S6 Sb2 Si3 in No. 2 / r2SCAN+rVV10 / heat of formation -0.59 eV atom⁻¹
cubic perovskite SrSnO3 / DFT (r2SCAN) / volume per atom 13.4 Å³/atom [experiment: SrSnO3 (Pnma): volume 13.07 Å³/atom (diffraction)]
La2 O4 in No. 12, electrons / HSE06+SOC / Seebeck coefficient at 600 K and a carrier concentration of 1e+18 cm⁻³ -654 uV/K / Seebeck coefficient at 600 K and a carrier concentration of 1e+19 cm⁻³ -456 uV/K / Seebeck coefficient at 600 K and a carrier concentration of 1e+20 cm⁻³ -264 uV/K / Seebeck coefficient at 600 K and a carrier concentration of 1e+21 cm⁻³ -119 uV/K
Ge2 Pb1 Te3 in No. 8 / PET-OMat-S (machine-learned potential) / min. optical phonon freq. at Γ (imag. as negative) 48.54 1/cm
Au1 Br3 Rb4 in No. 65 / r2SCAN+rVV10 shifted to the HSE06 gap / n_∞ 1.74 / optical dielectric constant 3.03 / real part of the complex refractive index at 589 nm 1.80 / optical birefringence (λ → ∞) 0.009 / birefringence Δn at 589 nm 0.017 / Abbe coefficient 17
Hf1 Pd1 Si2 Zn1 in No. 119 / PET-OMat-S (machine-learned potential) / heat of formation -0.47 eV atom⁻¹
O5 Sb2 in No. 20 / hybrid DFT (HSE06) / magnetic moment 0.00 μB per atom
H8 Rb3 Re1 in No. 121 / r2SCAN shifted to the HSE06 gap / n_∞ 1.79 / optical dielectric constant 3.22 / real part of the complex refractive index at 589 nm 1.84 / optical birefringence (λ → ∞) 0.034 / birefringence Δn at 589 nm 0.046 / Abbe coefficient 25
vertical WSi2N4/phosphorene heterostructure of monolayers / HSE06 with r2SCAN's spin-orbit shift / computed bandgap of the bottom layer 1.55 eV / computed bandgap of the top layer 2.73 eV
Li4 O6 Rh1 Ti1 in No. 5 / DFT (r2SCAN) / volume per atom 8.8 Å³/atom
Ca1 Co1 S6 Sr2 in No. 14, spins ferromagnetic / DFT (PBEsol) / heat of formation -1.26 eV atom⁻¹
BaFeO4 in Pnma / r2SCAN+U / magnetic moment 0.00 μB per atom